DFT results

formula  space group  system  experiment  method  result
BaHo2CuO5  Pnma, orthorhombic  -  volume = 13.67 Å³/atom (diffraction)  r2SCAN+U  volume 13.5 Å³/atom
CuScSb2S5  Cmc21, orthorhombic  point defect Te(Sb), Wyck. 4a, frac. coords. 0 0.41 0.19  -  r2SCAN+rVV10 with HSE06 band edges  unpaired electrons (charge +1) 0.00; unpaired electrons (charge 0) 1; unpaired electrons (charge -1) 0.00
Sc4Co3Au  P4/mmm, tetragonal  -  -  r2SCAN  states at the Fermi level per eV per atom of its element (Sc 3d) 0.39; states at the Fermi level per eV per atom of its element (Co 3d) 0.15; states at the Fermi level per eV per atom of its element (Au 5d) 0.074
Ag4Sn2Te5  R-3m, rhombohedral  -  -  r2SCAN+rVV10  shear modulus 8.6 GPa; Young's modulus 24.4 GPa; Poisson ratio 0.42; density 6.78 g/cm³; hydrostatic bulk modulus 49.0 GPa; universal anisotropy index 1.1